First-principles data

According to HSE, KNpF6 in Fm-3m has a calculated VBM–CBM gap of 3.5 eV.

At the r²SCAN level, Na3AuGe4 in Pmmn, No. 59 shows a calculated VBM–CBM gap of 0.0 eV.

At the DD-RSH-CAM+SOC level, ScGaO3 in R32 shows a calculated VBM–CBM gap of 7.1 eV.

According to HSE06+D3(BJ), eriochalcite (H4CuO2Cl2) (at 7.5 GPa) has a calculated VBM–CBM gap of 3.2 eV.

According to r2SCAN+D3(BJ), C4H10 in P21/c (at 1 GPa) has a calculated VBM–CBM gap of 7.8 eV.

At the r²SCAN level, Sr3Ga2O6 in P21 shows a calculated VBM–CBM gap of 3.7 eV.

Experiment gives SnS (orthorhombic (GeS-type, Pnma)) a band gap of 1.16 eV (single crystal, 20 K, x-polarised optical absorption). At the HSE level, beta-SnS shows a calculated VBM–CBM gap of 0.6 eV.

According to vdW-DF3-opt1, a (11-20)-oriented slab of Mg4Pt2GaGe (~11 Å thick, indexed on the ordered crystal's axes, outermost Mg replaced by Hg) has a calculated VBM–CBM gap of 0.0 eV.

According to r2SCAN+U, SrCoF6 in C2/m has a calculated VBM–CBM gap of 2.1 eV.

At the PBEsol+DMFT level, FeGa2 in Pmmm shows a calculated VBM–CBM gap of 0.0 eV.

At the r²SCAN level, WMo2CrC4 in Pmm2 (Pmm2 order with 22% unlike pairs) shows a calculated VBM–CBM gap of 0.0 eV.

At the GW (G₀W₀@PBE) level, MgZnTe2O8 in P2, No. 3 shows a calculated VBM–CBM gap of 3.1 eV.